{"compound": "ThK2Sb2O6", "space_group": "P-3m1, #164", "method": "HSE06 hybrid DFT", "calculated smallest direct band-gap energy Eg,dir [eV]": 4.68, "calculated SOC-corrected band gap [eV]": 4.39, "calculated lowest direct energy gap with spin–orbit effects [eV]": 4.58}
{"compound": "Cu3Cs5I2Cl6", "space_group": "Cmcm, #63", "experiment": "optical gap 3.74 eV (orthorhombic, 1D chain structure, single crystal, optical measurement)", "method": "HSE06 hybrid DFT", "calculated smallest direct band-gap energy Eg,dir [eV]": 3.82, "calculated SOC-corrected band gap [eV]": 3.77, "calculated lowest direct energy gap with spin–orbit effects [eV]": 3.77}
{"compound": "YAl3O6", "space_group": "C2/c", "method": "r2SCAN meta-GGA", "calculated smallest direct band-gap energy Eg,dir [eV]": 5.53}
{"compound": "Sm2PrTl3Se6", "space_group": "C2/m, #12", "method": "HSE06 hybrid DFT", "remark": "4f levels left out", "calculated smallest direct band-gap energy Eg,dir [eV]": 2.31, "calculated SOC-corrected band gap [eV]": 1.61, "calculated lowest direct energy gap with spin–orbit effects [eV]": 2.15}